First-principles data

DFT-r2SCAN predicts that Ag3Y3La2 [#71] has a V_zz(La) of 17.3 ×10²¹ V/m², an EFG asymmetry parameter η at the La site of 0.97, a modulus of the lanthanum nuclear quadrupole coupling e²Qq/h of 86.2 MHz and a max. NQR freq. (La) of 16.6 MHz. DFT-r2SCAN predicts that Rh4LaAs3 [#123] has a V_zz(La) of -3.01 ×10²¹ V/m², an EFG asymmetry parameter η at the La site of 0.00, a modulus of the lanthanum nuclear quadrupole coupling e²Qq/h of 15.0 MHz, a max. NQR freq. (La) of 3.22 MHz, a V_zz(Rh) of -0.51 ×10²¹ V/m² and an EFG asymmetry parameter η at the Rh site of 0.92. r²SCAN+rVV10 gives BaAu2GeTe2S2 [C2] a V_zz(Ba) of -6.64 ×10²¹ V/m², an EFG asymmetry parameter η at the Ba site of 0.94, a modulus of the barium nuclear quadrupole coupling e²Qq/h of 37.9 MHz, a max. NQR freq. (Ba) of 21.5 MHz and a V_zz(Ge) of -1.52 ×10²¹ V/m². DFT-r2SCAN gives In4Rh4La3 [#71] a V_zz(In) of -10.0 ×10²¹ V/m², an EFG asymmetry parameter η at the In site of 0.27, a modulus of the indium nuclear quadrupole coupling e²Qq/h of 187 MHz and a max. NQR freq. (In) of 31.0 MHz. r²SCAN+U gives MnMg30SrO32 [#123] a V_zz(Sr) of 0.39 ×10²¹ V/m², an EFG asymmetry parameter η at the Sr site of 0.00, a modulus of the strontium nuclear quadrupole coupling e²Qq/h of 2.86 MHz, a max. NQR freq. (Sr) of 0.477 MHz, a V_zz(Mn) of 1.35 ×10²¹ V/m² and an EFG asymmetry parameter η at the Mn site of 0.00. DFT-r2SCAN predicts that Al4GeS7 [#31] has a V_zz(Ge) of -6.47 ×10²¹ V/m², an EFG asymmetry parameter η at the Ge site of 0.30, a modulus of the germanium nuclear quadrupole coupling e²Qq/h of 30.7 MHz and a max. NQR freq. (Ge) of 5.08 MHz. r²SCAN+rVV10 gives SrAgBi [P63/mmc] a V_zz(Bi) of -31.9 ×10²¹ V/m², an EFG asymmetry parameter η at the Bi site of 0.00, a modulus of the bismuth nuclear quadrupole coupling e²Qq/h of 326 MHz and a max. NQR freq. (Bi) of 54.3 MHz. DFT-r2SCAN predicts that Pd2IrMg3La3 [#189] has a V_zz(La) of 3.26 ×10²¹ V/m², a modulus of the lanthanum nuclear quadrupole coupling e²Qq/h of 16.2 MHz, a max. NQR freq. (La) of 3.47 MHz, a V_zz(Mg) of 1.05 ×10²¹ V/m² and an EFG asymmetry parameter η at the Mg site of 0.14. r²SCAN+rVV10 gives Ta2Bi2SrO9 [#36] a V_zz(Sr) of -2.61 ×10²¹ V/m², an EFG asymmetry parameter η at the Sr site of 0.50, a modulus of the strontium nuclear quadrupole coupling e²Qq/h of 19.2 MHz, a max. NQR freq. (Sr) of 3.14 MHz, a V_zz(Bi) of -44.5 ×10²¹ V/m² and an EFG asymmetry parameter η at the Bi site of 0.36. DFT-r2SCAN predicts that BaHfS3 [Pnma] has a V_zz(Ba) of 7.23 ×10²¹ V/m², an EFG asymmetry parameter η at the Ba site of 0.56, a modulus of the barium nuclear quadrupole coupling e²Qq/h of 41.3 MHz, a max. NQR freq. (Ba) of 21.7 MHz, a V_zz(Hf) of -11.9 ×10²¹ V/m² and an EFG asymmetry parameter η at the Hf site of 0.76. DFT-r2SCAN gives GaAuRhLa2 [#11] a V_zz(Rh) of -15.1 ×10²¹ V/m², an EFG asymmetry parameter η at the Rh site of 0.55, a V_zz(Ga) of -8.29 ×10²¹ V/m², an EFG asymmetry parameter η at the Ga site of 0.33, a modulus of the gallium nuclear quadrupole coupling e²Qq/h of 34.3 MHz and a max. NQR freq. (Ga) of 17.5 MHz. DFT-r2SCAN predicts that Sn2BaF10 [#15] has a V_zz(Ba) of -3.54 ×10²¹ V/m², an EFG asymmetry parameter η at the Ba site of 0.52, a modulus of the barium nuclear quadrupole coupling e²Qq/h of 20.2 MHz, a max. NQR freq. (Ba) of 10.6 MHz, a V_zz(Sn) of -8.36 ×10²¹ V/m² and an EFG asymmetry parameter η at the Sn site of 0.73. DFT-r2SCAN gives Zn17HfLa [#160] a V_zz(La) of -0.62 ×10²¹ V/m², an EFG asymmetry parameter η at the La site of 0.00, a modulus of the lanthanum nuclear quadrupole coupling e²Qq/h of 3.10 MHz, a max. NQR freq. (La) of 0.665 MHz, a V_zz(Hf) of -2.54 ×10²¹ V/m² and an EFG asymmetry parameter η at the Hf site of 0.00. DFT-r2SCAN predicts that Ti2NbRu [P4/mmm] has a V_zz(Ti) of 0.62 ×10²¹ V/m², an EFG asymmetry parameter η at the Ti site of 0.00, a modulus of the titanium nuclear quadrupole coupling e²Qq/h of 3.69 MHz, a max. NQR freq. (Ti) of 0.790 MHz, a V_zz(Nb) of -0.55 ×10²¹ V/m² and an EFG asymmetry parameter η at the Nb site of 0.00. DFT-r2SCAN gives V4CrAl3 [Pmmm] a V_zz(Cr) of 4.22 ×10²¹ V/m², an EFG asymmetry parameter η at the Cr site of 0.84, a modulus of the chromium nuclear quadrupole coupling e²Qq/h of 15.3 MHz and a max. NQR freq. (Cr) of 8.51 MHz. r²SCAN+rVV10 predicts that C10H14N3NaO5S [#2] has a V_zz(S) of 21.9 ×10²¹ V/m², an EFG asymmetry parameter η at the S site of 0.48, a modulus of the sulfur nuclear quadrupole coupling e²Qq/h of 36.8 MHz and a max. NQR freq. (S) of 19.1 MHz. DFT-r2SCAN predicts that RuLa4 [#141] has a V_zz(La) of 12.1 ×10²¹ V/m², an EFG asymmetry parameter η at the La site of 0.39, a modulus of the lanthanum nuclear quadrupole coupling e²Qq/h of 60.4 MHz, a max. NQR freq. (La) of 12.7 MHz, a V_zz(Ru) of -21.3 ×10²¹ V/m² and an EFG asymmetry parameter η at the Ru site of 0.00. DFT-r2SCAN gives Hf2Ni9Sn [P4/mmm] a V_zz(Hf) of 1.85 ×10²¹ V/m², an EFG asymmetry parameter η at the Hf site of 0.00, a modulus of the hafnium nuclear quadrupole coupling e²Qq/h of 150 MHz, a max. NQR freq. (Hf) of 32.2 MHz, a V_zz(Sn) of 1.03 ×10²¹ V/m² and an EFG asymmetry parameter η at the Sn site of 0.00. When WSrO4 (I41/a) is measured, the quadrupole coupling is 22.4 MHz (for Sr, for ⁸⁷Sr, by nuclear magnetic resonance, on a powder). DFT-r2SCAN predicts that WSrO4 [#14] has a V_zz(Sr) of 7.61 ×10²¹ V/m², an EFG asymmetry parameter η at the Sr site of 0.23, a modulus of the strontium nuclear quadrupole coupling e²Qq/h of 56.1 MHz, a max. NQR freq. (Sr) of 9.32 MHz, a V_zz(W) of -19.1 ×10²¹ V/m² and an EFG asymmetry parameter η at the W site of 0.85. DFT-r2SCAN predicts that NiFeY2 [#38] has a V_zz(Fe) of 5.79 ×10²¹ V/m², an EFG asymmetry parameter η at the Fe site of 0.72, a V_zz(Ni) of -3.08 ×10²¹ V/m², an EFG asymmetry parameter η at the Ni site of 0.22, a modulus of the nickel nuclear quadrupole coupling e²Qq/h of 12.1 MHz and a max. NQR freq. (Ni) of 6.07 MHz. DFT-r2SCAN gives Sn5Ag [#65] a V_zz(Ag) of -1.35 ×10²¹ V/m² and an EFG asymmetry parameter η at the Ag site of 0.19. DFT-r2SCAN gives Pt3CoLa2Si4 [#115] a V_zz(La) of 4.69 ×10²¹ V/m², a modulus of the lanthanum nuclear quadrupole coupling e²Qq/h of 23.3 MHz, a max. NQR freq. (La) of 5.00 MHz, a V_zz(Co) of -3.33 ×10²¹ V/m² and an EFG asymmetry parameter η at the Co site of 0.00. DFT-r2SCAN predicts that SnIn2SrO6 [#146] has a V_zz(Sr) of 8.56 ×10²¹ V/m², an EFG asymmetry parameter η at the Sr site of 0.00, a modulus of the strontium nuclear quadrupole coupling e²Qq/h of 63.1 MHz, a max. NQR freq. (Sr) of 10.5 MHz, a V_zz(Sn) of 1.74 ×10²¹ V/m² and an EFG asymmetry parameter η at the Sn site of 0.00.